monoclinic lutetium pyrosilicate (Lu2Si2O7) (C2/m); r2SCAN; density 6.24 g/cm³; energy above competing phases -28 meV/atom; cohesive energy 6.93 eV/atom [measured: density = 6.23 g/cm³ (thortveitite type, monoclinic)]
Cs3Rb3Ta2Te10 (P-62m); r2SCAN+rVV10; net moment 0.0 μB per atom
orthorhombic Cs2Sc3F11 (Pmmm); r2SCAN; density 3.36 g/cm³; energy above competing phases 28 meV/atom; cohesive energy 5.41 eV/atom
tetragonal SrCa2 (I4/mmm); r2SCAN (remark: the magnetic order is undecided); size of the spin polarisation at Fermi level 6 %; lead of parallel spins over the best other order 0.0 meV per magnetic atom
hexagonal WSeTe (P6_3mc), atomically thin sheet, thickness 1 layer; HSE06; computed band gap 1.9 eV
B2 IrGa(211) slab; r2SCAN; work function 4.9 eV
heterogenite (cobalt oxyhydroxide) (R-3m), NM calculation; r2SCAN; shear modulus 78 GPa; Young's modulus 211 GPa
monoclinic KSbSe2 (C2/c); r2SCAN+rVV10; density-of-states mass of the holes 1.026 mₑ; holes' distance to the next band at their edge 0.44 eV; mean mass of the heavier carrier 0.99 mₑ
4Hb-TaSe2 (P63/mmc), sheet, 5 layers; LDA; work function 5.0 eV
orthorhombic CsPt3Pb (Cmcm); r2SCAN; density 10.89 g/cm³; cohesive energy 4.29 eV/atom; states at Fermi level 0.65 per eV per atom
monoclinic K2ZrS3 (C2/c); HSE06; computed least direct gap 2.59 eV
cubic Ti2Ni (Fd-3m), uniaxial [001] strain of +2.4%, laterally clamped; PET-MAD-S 1.6 (machine-learned potential); energy relative to the unstrained cell 4.194 meV/atom; uniaxial stress, positive in tension 3.769 GPa
tetragonal CsV2HS2 (P4/mmm), element: V; PBEsol+U+V (U and V by linear response); band gap by PBEsol+U+V 2.27 eV
Ba2YUO6 (Fm-3m); r2SCAN; density 6.93 g/cm³; cohesive energy 6.62 eV/atom
orthorhombic DyNiC2 (Amm2); PBE; density 8.34 g/cm³; energy above competing phases -36 meV/atom; states at Fermi level 0.31 per eV per atom
cubic LiMnNiSn (F-43m); PBE; largest atomic moment 3.64 μB; magnetisation 0.81 T; size of the spin polarisation at Fermi level 100 %; lead of parallel spins over the best other order 171 meV per magnetic atom
trigonal titanium dibromide (TiBr2) (P-3m1), double counting: following, kelvin: 600; PBEsol+DMFT at 600 K; magnetic ions' share of the states at the poorer edge of the gap by DMFT, taken as 0 if there is no gap or a wide band sets it 92 %
La6Mn4P4O7 (Cm); r2SCAN; density 5.55 g/cm³; energy above competing phases 54 meV/atom; cohesive energy 5.85 eV/atom
Si3C (R3m), (11-20) surface, 8.2 Å film; LDA (remark: doubtful: it includes the strain energy of another functional's geometry); surface energy 1.1 J/m²
ZnSe (P6422); Stillinger-Weber (force field); volume 22 Å³ per atom [measured: ZnSe (F-43m): volume = 22.76 Å³/atom (diffraction)]
TiRuIrAl (F-43m); PBEsol (remark: doubtful: the gap is so narrow that the bands may be crossed or inverted); computed smallest direct gap 0.359 eV
delafossite copper aluminum oxide (R-3m); PBE; density 4.96 g/cm³; energy above competing phases -34 meV/atom; cohesive energy 5.34 eV/atom [measured: density = 5.104 g/cm³ (rhombohedral, X-ray)]
CrB-type nickel monoboride, (001) biaxial strain, ε = +3%; PET-MAD-S 1.6 (machine-learned potential); lowest optical phonon at the zone centre (negative if imaginary) 170.4 cm⁻¹
C15 LaRh2 (Fd-3m), on the lattice of LaPt2; PBE (remark: doubtful); density of states within about 0.2 eV of the Fermi level 0.602 states/eV per atom
CsCu3S2 (P-3m1); r2SCAN+rVV10; largest Brillouin figure n⁷p²/ρv 2612.2 10⁻⁹ m² s/kg; change of the mean refractive index with pressure 62.31 10⁻³ per GPa; largest stress-optic coefficient 60.5 per TPa; largest acousto-optic figure of merit for longitudinal sound 198.77 10⁻¹⁵ s³/kg
Li5Ti3O8 (F222); r2SCAN+U; energy of formation -2.9 eV per atom
CaI2 (P-3m1); HSE06+D3; volume 38 Å³ per atom
LiYTe2 (C2/m); HSE06; energy of formation -1.5 eV per atom
orthorhombic MnPtO4 (Cmmm); r2SCAN; largest atomic moment 2.42 μB; magnetisation 0.00 T; size of the spin polarisation at Fermi level 0.0 %; lead of parallel spins over the best other order -12 meV per magnetic atom
A15 V3Co; r2SCAN; volume 12 Å³ per atom
cubic Bi2CdS4 (Fd-3m); PBE; volume 28 Å³ per atom
aluminum antimonide (AlSb), (11-20) surface slab, about 11 Å thick, with phosphorus in place of the outermost antimony; HSE06; ionization potential 5.8 eV